When InAl2P2As (P3m1) is calculated with PET-OMAD-S (machine-learned potential), the elastic constant C44 is 29.80 GPa, the ν (Hill average) is 0.296, the empirically estimated Vickers hardness is 5.098 GPa, the aggregate compressional wave velocity VP is 5.603 km/s, the polycrystalline transverse sound velocity is 3.016 km/s and the Debye characteristic temperature from elastic data is 353.6 K. When L12 TiRh3 is calculated with DFT (PBEsol), the elastic constant C44 is 190.0 GPa, the ν (Hill average) is 0.271, the aggregate compressional wave velocity VP is 6.445 km/s, the polycrystalline transverse sound velocity is 3.612 km/s and the Debye characteristic temperature from elastic data is 500.1 K. In experiments on TiRh3 (Pm-3m), the Debye temperature is 526 K (calorimetric). When B2 MgAg (Pm-3m) (at 10 GPa) is calculated with DFT (PBEsol), the elastic constant C44 is 77.86 GPa, the ν (Hill average) is 0.334, the aggregate compressional wave velocity VP is 5.038 km/s, the polycrystalline transverse sound velocity is 2.515 km/s and the Debye characteristic temperature from elastic data is 334.1 K. Experimentally, MgAg (beta', Pm-3m) at ambient pressure has a C44 of 49.4 GPa (single crystal, 200 K). When NbSiC2 (P-4m2) is calculated with PET-OMAD-S (machine-learned potential), the elastic constant C44 is 42.78 GPa, the ν (Hill average) is 0.365, the aggregate compressional wave velocity VP is 7.513 km/s, the polycrystalline transverse sound velocity is 3.468 km/s and the Debye characteristic temperature from elastic data is 505.6 K. We ran PET-OMat-S (machine-learned potential) on GaAlBAs3 (P3m1) and found that its elastic constant C44 is 41.10 GPa, its ν (Hill average) is 0.248, its empirically estimated Vickers hardness is 6.882 GPa, its aggregate compressional wave velocity VP is 5.494 km/s, its polycrystalline transverse sound velocity is 3.179 km/s and its Debye characteristic temperature from elastic data is 384.5 K. When TiMo2Pt (P4_2/mmc) is calculated with EAM (force field), the elastic constant C44 is 62.33 GPa, the ν (Hill average) is 0.334, the aggregate compressional wave velocity VP is 5.345 km/s, the polycrystalline transverse sound velocity is 2.669 km/s and the Debye characteristic temperature from elastic data is 351.1 K. When Heusler MgNi2In is calculated with DFT (PBEsol), the elastic constant C44 is 88.83 GPa and the ν (Hill average) is 0.339. When AlB2-type TaB2 (P6/mmm) is calculated with PET-OMat-S (machine-learned potential), the elastic constant C44 is 223.7 GPa, the ν (Hill average) is 0.221, the aggregate compressional wave velocity VP is 6.781 km/s, the polycrystalline transverse sound velocity is 4.058 km/s and the Debye characteristic temperature from elastic data is 637.7 K. Measurements on it find a Debye temperature of 545 K. When TaVSi (P3m1) is calculated with PET-MAD-S 1.6 (machine-learned potential), the elastic constant C44 is 79.47 GPa, the ν (Hill average) is 0.403, the aggregate compressional wave velocity VP is 4.801 km/s, the polycrystalline transverse sound velocity is 1.932 km/s and the Debye characteristic temperature from elastic data is 260.5 K. We ran PET-OMAD-S (machine-learned potential) on magnesium metasilicate ilmenite (at 9 GPa) and found that its elastic constant C44 is 122.1 GPa, its ν (Hill average) is 0.256, its aggregate compressional wave velocity VP is 10.37 km/s, its polycrystalline transverse sound velocity is 5.940 km/s and its Debye characteristic temperature from elastic data is 963.3 K. As measured, MgSiO3 (akimotoite, R-3) at ambient pressure has a Poisson's ratio of 0.24 and a longitudinal speed of sound of 10.1 km/s. As measured, MgSiO3 (ilmenite, R-3) has a transverse speed of sound of 5.9 km/s (298 K, isotropic aggregate (VRH)). As measured, MgSiO3 (ilmenite, R-3) at ambient pressure has a C44 of 106 GPa (single crystal) and a Debye temperature of 943 K (298 K, from elastic constants, from room-temperature elastic moduli). When δ′-niobium nitride is calculated with PET-MAD-S 1.6 (machine-learned potential), the elastic constant C44 is 172.2 GPa, the ν (Hill average) is 0.198, the aggregate compressional wave velocity VP is 7.603 km/s, the polycrystalline transverse sound velocity is 4.665 km/s and the Debye characteristic temperature from elastic data is 695.2 K. Experimentally, NbN (hexagonal epsilon-NbN, P63/mmc) has a Poisson's ratio of 0.272 (ceramic, 300 K, ultrasonic interferometry), a longitudinal speed of sound of 8.77 km/s (ceramic, 300 K, ultrasonic interferometry), a transverse speed of sound of 4.91 km/s (ceramic, 300 K, ultrasonic interferometry) and a Debye temperature of 738 K (ceramic, 300 K, from elastic constants, ultrasonic interferometry). We ran DFT (PBEsol) on CdIn2 (Fm-3m) and found that its elastic constant C44 is 6.63 GPa, its orientationally averaged unscreened plasma frequency is 7.875 eV, its ρ × λ (directional average) is 10.03 10⁻¹⁶ Ω m², its ν (Hill average) is 0.431, its aggregate compressional wave velocity VP is 2.663 km/s and its polycrystalline transverse sound velocity is 0.926 km/s. We ran PET-OMAD-S (machine-learned potential) on CaGaSiH (P3m1) and found that its elastic constant C44 is 38.20 GPa, its ν (Hill average) is 0.218, its aggregate compressional wave velocity VP is 5.537 km/s, its polycrystalline transverse sound velocity is 3.323 km/s and its Debye characteristic temperature from elastic data is 430.3 K. We ran MACE-MPA-0 (machine-learned potential) on TiTa2Ru3 (P4/mmm) and found that its elastic constant C44 is 56.88 GPa, its ν (Hill average) is 0.364, its aggregate compressional wave velocity VP is 4.915 km/s, its polycrystalline transverse sound velocity is 2.270 km/s and its Debye characteristic temperature from elastic data is 305.6 K. When ordered AlP0.5Sb0.5 (R3m) is calculated with PET-OMAD-S (machine-learned potential), the elastic constant C44 is 28.74 GPa, the ν (Hill average) is 0.294, the empirically estimated Vickers hardness is 4.586 GPa, the aggregate compressional wave velocity VP is 5.448 km/s, the polycrystalline transverse sound velocity is 2.943 km/s and the Debye characteristic temperature from elastic data is 336.9 K. When zinc metasilicate (R-3c) is calculated with MACE-MPA-0 (machine-learned potential), the elastic constant C44 is 24.59 GPa, the ν (Hill average) is 0.345, the aggregate compressional wave velocity VP is 6.089 km/s, the polycrystalline transverse sound velocity is 2.959 km/s and the Debye characteristic temperature from elastic data is 442.1 K. When Li (Fm-3m) is calculated with DFT (PBEsol), the elastic constant C44 is 11.44 GPa, the orientationally averaged unscreened plasma frequency is 6.647 eV, the ρ × λ (directional average) is 9.378 10⁻¹⁶ Ω m² and the ν (Hill average) is 0.318. As measured, Li (Im-3m) has a plasma energy of 6.4 eV (Drude fit to optical data). As measured, Li (bcc, Im-3m) has a Poisson's ratio of 0.36 (298 K). When ordered Hg0.5Cd0.5Se (R3m) is calculated with Stillinger-Weber (force field), the elastic constant C44 is 22.25 GPa, the ν (Hill average) is 0.298, the aggregate compressional wave velocity VP is 3.491 km/s, the polycrystalline transverse sound velocity is 1.874 km/s and the Debye characteristic temperature from elastic data is 205.4 K. We ran EAM (force field) on Ag2CuAl (P3m1) and found that its elastic constant C44 is 24.60 GPa, its ν (Hill average) is 0.364, its aggregate compressional wave velocity VP is 4.298 km/s, its polycrystalline transverse sound velocity is 1.985 km/s and its Debye characteristic temperature from elastic data is 265.2 K. We ran PET-MAD-S 1.6 (machine-learned potential) on AlSc2Ga3N6 (P3m1) and found that its elastic constant C44 is 115.6 GPa, its ν (Hill average) is 0.257, its aggregate compressional wave velocity VP is 8.548 km/s, its polycrystalline transverse sound velocity is 4.888 km/s and its Debye characteristic temperature from elastic data is 755.2 K. We ran PET-OMAD-S (machine-learned potential) on KSnSb (P63mc) and found that its elastic constant C44 is 13.84 GPa, its ν (Hill average) is 0.259, its aggregate compressional wave velocity VP is 2.990 km/s, its polycrystalline transverse sound velocity is 1.705 km/s and its Debye characteristic temperature from elastic data is 171.5 K. We ran PET-OMat-S (machine-learned potential) on AgNiAl3 (P3m1) and found that its elastic constant C44 is 61.30 GPa, its ν (Hill average) is 0.256, its aggregate compressional wave velocity VP is 6.067 km/s, its polycrystalline transverse sound velocity is 3.474 km/s and its Debye characteristic temperature from elastic data is 459.1 K. When ordered Ta0.5Nb0.5P (P-6m2) is calculated with MACE-MPA-0 (machine-learned potential), the elastic constant C44 is 142.6 GPa, the ν (Hill average) is 0.254, the aggregate compressional wave velocity VP is 6.080 km/s, the polycrystalline transverse sound velocity is 3.490 km/s and the Debye characteristic temperature from elastic data is 463.1 K. We ran PET-OMAD-S (machine-learned potential) on NbAl (I4_1/amd) and found that its elastic constant C44 is 47.51 GPa and its ν (Hill average) is 0.316. We ran PET-OMAD-S (machine-learned potential) on MoNb2CN2 (P3m1) and found that its elastic constant C44 is 39.91 GPa, its ν (Hill average) is 0.394, its aggregate compressional wave velocity VP is 6.535 km/s, its polycrystalline transverse sound velocity is 2.738 km/s and its Debye characteristic temperature from elastic data is 420.8 K. We ran PET-OMAD-S (machine-learned potential) on CaCN2 (R-3m) and found that its elastic constant C44 is 3.16 GPa and its ν (Hill average) is 0.398. We ran PET-OMAD-S (machine-learned potential) on ZrSiC2 (P3m1) and found that its elastic constant C44 is 30.99 GPa, its ν (Hill average) is 0.348, its aggregate compressional wave velocity VP is 7.126 km/s, its polycrystalline transverse sound velocity is 3.444 km/s and its Debye characteristic temperature from elastic data is 487.4 K. We ran PET-OMat-S (machine-learned potential) on NaZnGe (P4/nmm) and found that its elastic constant C44 is 19.76 GPa, its ν (Hill average) is 0.253, its aggregate compressional wave velocity VP is 3.777 km/s, its polycrystalline transverse sound velocity is 2.171 km/s and its Debye characteristic temperature from elastic data is 259.7 K. When YAlN2 (P3m1) is calculated with MACE-MPA-0+D3(BJ) (machine-learned potential), the elastic constant C44 is 28.62 GPa, the ν (Hill average) is 0.376, the aggregate compressional wave velocity VP is 6.723 km/s, the polycrystalline transverse sound velocity is 2.998 km/s and the Debye characteristic temperature from elastic data is 416.8 K. We ran DFT (PBEsol) on GaAl2P2Sb (P3m1) and found that its elastic constant C44 is 34.02 GPa, its ν (Hill average) is 0.267, its empirically estimated Vickers hardness is 6.048 GPa, its aggregate compressional wave velocity VP is 5.832 km/s, its polycrystalline transverse sound velocity is 3.288 km/s and its Debye characteristic temperature from elastic data is 383.1 K. When CrB2 (P63/mmc) (on the lattice of WB2) is calculated with MACE-MPA-0 (machine-learned potential), the elastic constant C44 is 118.5 GPa, the ν (Hill average) is 0.011, the aggregate compressional wave velocity VP is 7.380 km/s, the polycrystalline transverse sound velocity is 5.191 km/s and the Debye characteristic temperature from elastic data is 797.1 K. Measurements on unstrained CrB2 (P6/mmm) find a Poisson's ratio of 0.207 (300 K, Hill average of measured elastic constants) and a Debye temperature of 726 K. We ran PET-OMAD-S (machine-learned potential) on SrPd5 (P6/mmm) and found that its elastic constant C44 is 58.87 GPa, its ν (Hill average) is 0.311, its aggregate compressional wave velocity VP is 4.571 km/s, its polycrystalline transverse sound velocity is 2.393 km/s and its Debye characteristic temperature from elastic data is 303.7 K.